Q: What does r2SCAN+rVV10 give for triclinic C18H20CuN4O6 (P-1)?
A: The bulk/shear modulus ratio is 2.44, the speed of longitudinal sound waves is 3.68 km/s, the transverse sound velocity is 1.89 km/s, the vm is 2.12 km/s, the TD is 300 K and the minimum lattice thermal conductivity is 0.94 W/m-K.

Q: What does r2SCAN with HSE06 band edges give for Ni_Ta in monoclinic Ta2Ca2O7 (C2/m) (remark: further charges may be stable)?
A: The charge-state transition level (2+/+) under the CBM is 5.21 eV, the charge-state transition level (+/0) referenced to the VBM is 1.34 eV, the donor ionization energy (+/0) is 4.91 eV, the acceptor ionization energy (0/−) is 1.80 eV and the charge-state transition level (0/−) under the CBM is 4.45 eV.

Q: What does r2SCAN with HSE06 band edges give for Nb_W in monoclinic W2Sr3O9 (C2/c) (remark: further charges may be stable)?
A: The acceptor ionization energy (0/−) is 0.98 eV and the charge-state transition level (0/−) under the CBM is 3.32 eV.

Task: estimate the DFT-PBEsol result for monoclinic ordered InSb0.75P0.25 (Cm) (+2% axial strain in the [001] direction).
Answer: calculated bandgap energy 0.00 eV

Task: estimate the DFT-PBEsol result for tetragonal CuSc2Mg2 (I4/mmm) (-0.5% axial strain in the [100] direction).
Answer: lowest optical-branch frequency at the BZ center (negative for an imaginary mode) 122.7 cm⁻¹

Task: estimate the r2SCAN+rVV10 result for amorphous titanium aluminum oxide (Ti0.73Al0.27O1.865) (remark: a learned potential made the glass).
Answer: high-frequency relative permittivity (ε∞) 4.93 and static dielectric constant (electronic + ionic) 25.2

Task: estimate the PET-MAD-S 1.6 (machine-learned potential) result for tetragonal ZnRb2Br4 (I4/mmm).
Answer: volume per atom 33.5 Å^3/atom
When ZnRb2Br4 (Pna21) is measured, the volume is 35.64 Å³/atom (diffraction).

Task: estimate the MS-PBEl result for the (10-10) wurtzite CdO surface (12.6 Å thick).
Answer: VBM depth below vacuum 5.26 eV